Calculations on HgGa₄P₄Se (R3m) with r2SCAN yield a heat of formation of -0.44 eV/atom.

With HSE06, we obtain for the (010) surface of SrGa2O4 (P21/c) (ending in O over 2 O, from the bulk band edges) a surface electron affinity of 3.47 eV.

With r2SCAN, we obtain for Li₄OsTcO₆ (C2) a site-averaged Os spin moment (incl. induced contributions) of 0.89 Bohr magnetons and a site-averaged Tc spin moment (incl. induced contributions) of 1.9 Bohr magnetons.

With r2SCAN, we obtain for a neutral C vacancy in Sc4C3 (I-43d) (C-rich) a change in total magnetization of 0.0 Bohr magnetons.

With r2SCAN, we obtain for La₂Pd₆Sn (P3̄m1) a principal component of the electric field gradient at the lanthanum site of -1.05 ×10²¹ V/m², an electric field gradient asymmetry η at the lanthanum nucleus of 0.00, an unsigned quadrupole coupling constant (QCC) of La of 5.24 MHz, a highest pure quadrupole resonance frequency of lanthanum of 1.12 MHz, a principal component of the electric field gradient at the palladium site of -9.93 ×10²¹ V/m² and an electric field gradient asymmetry η at the palladium nucleus of 0.80.

With r²SCAN+rVV10, we obtain for La₄SiSbS₂ (P2/m) a principal component of the electric field gradient at the silicon site of 0.28 ×10²¹ V/m², an electric field gradient asymmetry η at the silicon nucleus of 0.49, a principal component of the electric field gradient at the antimony site of 2.19 ×10²¹ V/m², an electric field gradient asymmetry η at the antimony nucleus of 0.77, an unsigned quadrupole coupling constant (QCC) of Sb of 28.8 MHz and a highest pure quadrupole resonance frequency of antimony of 7.90 MHz.

With r2SCAN, we obtain for Rh₂Pt₉Zn (P4/mmm) a heat of formation of -0.14 eV/atom.

With r²SCAN+rVV10, we obtain for AlGeTe₃ (P3̄1m) a heat of formation of -0.29 eV/atom.

Experiment gives CaF2 (Fm-3m) at ambient pressure an exciton binding energy of 1 eV (single crystal, from exciton peak to conduction band bottom, spectra accuracy about 0.6 eV, X-ray emission/quantum yield spectra). Experiment gives CaF2 (fluorite, Fm-3m) at ambient pressure a refractive index of 1.434 (visible light). Calculations on calcium fluoride (P6₃/mmc) (at 8 GPa) with HSE06+BSE yield an exciton binding energy (lowest direct state) of 1.079 eV, a lowest bright exciton energy of 7.570 eV and an index of refraction at 589 nm (excitons included) of 1.638.

With r²SCAN with HSE06 band edges, we obtain for a N-on-O substitution in RbSmO₂ (R3̄m) (remark: 4f levels left out) a (0/−) acceptor level above the valence band of 2.38 eV and a (0/−) acceptor level below the conduction band of 2.55 eV.

With r2SCAN, we obtain for HgZn₄Te₅ (I4̄) a magnetic moment per atom of 0.00 μB/atom.

Calculations on PbZrS₃ (Pnma) with r²SCAN + SOC yield an electrical conductivity per relaxation time σ/τ of the undoped material at 900 K of 0.00069 ×10¹⁸ per Ω m s.

With r2SCAN, we obtain for V3IrPt2 (P4/mmm) (remark: The state that began with all its spins parallel has lost its moments, and lies 20 meV per spin above this order in r2SCAN, which is far less than parallel spins do in the model. So its spins don't follow the model, and none of these values can be relied on) a critical temperature for antiferromagnetic order of 181 K, a mean-field ordering temperature of 347 K, a magnon bandwidth of 209 meV and a maximum spin wave speed c_max of 50 km/s.

As measured, unstrained Sr2YNbO6 (P21/c) has a band gap of 3.9 eV (powder, diffuse reflectance). With SCAN0, we obtain for strontium yttrium niobate (C2/m) (with the lattice vectors of Sr₂ScNbO₆) a calculated smallest valence-to-conduction band gap at the same k-point of 6.246 eV.

Calculations on C₄N₄S₃ (Pbcn) with r²SCAN+rVV10 yield a bulk elastic modulus of 14 GPa.

With r2SCAN, we obtain for Sc2H2O2SeS (Pm) (remark: doubtful) a harmonic mean of the directional hole effective masses of 0.744 m0.

With PBEsol, we obtain for Nb₂AsP (Pc) a speed of sound (shear waves, polycrystal) of 3.811 km/s and a θ_D^el of 497.1 K.

Calculations on TiIr₄Zn₃ (I4/mmm) with r2SCAN yield a bulk resistivity times mean free path along the axis where the product is largest of 12.1 ×10⁻¹⁶ Ω m².

Calculations on BaPdGe2 (Pmmn) with r2SCAN yield a principal component of the electric field gradient at the barium site of -4.31 ×10²¹ V/m², an electric field gradient asymmetry η at the barium nucleus of 0.69, an unsigned quadrupole coupling constant (QCC) of Ba of 24.6 MHz, a highest pure quadrupole resonance frequency of barium of 13.3 MHz, a principal component of the electric field gradient at the palladium site of 3.69 ×10²¹ V/m² and an electric field gradient asymmetry η at the palladium nucleus of 0.36.

Calculations on TaSbO4 (Pnna) with r²SCAN shifted to the HSE06 gap yield an E_onset (direct absorption, α = 1/μm) of 4.26 eV, a calculated optical absorption onset relative to E_g of 0.08 eV, an E_onset (direct absorption, α = 10/μm) of 4.56 eV, an α_dir(589 nm) of 0.00 per μm and an ideal solar cell efficiency for a 0.5 μm thick absorber with direct absorption only of 0.0 %.

With r²SCAN+rVV10 with independent particles and HSE06's gap, we obtain for barium iodate (C2/c) (gap: HSE06, wavelength: 589, thickness: 500) a variation of the optical absorption onset with polarisation of 0.23 eV, an α at λ = 589 nm of 0.00 per μm, a photovoltaic efficiency limit for an absorber thickness of 500 nm of 0.0 %, an ion-clamped dielectric constant within the independent-particle approximation (IPA) of 3.62 and an Abbe value of 29.5.

Calculations on holes in barium peroxide (C2/c) with r²SCAN + SOC yield a Seebeck coefficient (1e+18 cm⁻³ doping, 300 K) of 756 uV/K, a Seebeck coefficient (1e+19 cm⁻³ doping, 300 K) of 558 uV/K, a Seebeck coefficient (1e+20 cm⁻³ doping, 300 K) of 360 uV/K and a Seebeck coefficient (1e+21 cm⁻³ doping, 300 K) of 173 uV/K.

With r²SCAN+rVV10, we obtain for hexagonal Ho(101̄0) deposited on tetragonal Pb₂ZrTiO₆(110) [perovskite (100)] a shortest interatomic distance across the interface of 2.16 Å and a dipole potential step across the interface of 0.52 eV.

With r2SCAN, we obtain for Sr3Pd2Ag2Ge4 (Immm) a CIELAB lightness L* of 74, an a* (CIELAB colour) of -3, a color parameter b* of 5 and a chroma C* of 6.